Laboratory data

Q: What volume of the unit cell has been measured for La(SiPt)2 (P4/nmm, 10 atoms per cell, polycrystal, 295 K, powder X-ray diffraction)?
A: 181.1 Å³.

Q: What volume of the unit cell has been measured for AlLi (cubic, Fd-3m, Z = 8)?
A: 258.8 Å³.

Task: give the experimental result for Er3Ni7B2 (P63/mmc, Z = 2, diffraction).
Answer: volume of the unit cell 314.7 Å³

Task: give the experimental result for TbMn2 (Fd-3m, 24 atoms per cell, diffraction).
Answer: volume of the unit cell 447.7 Å³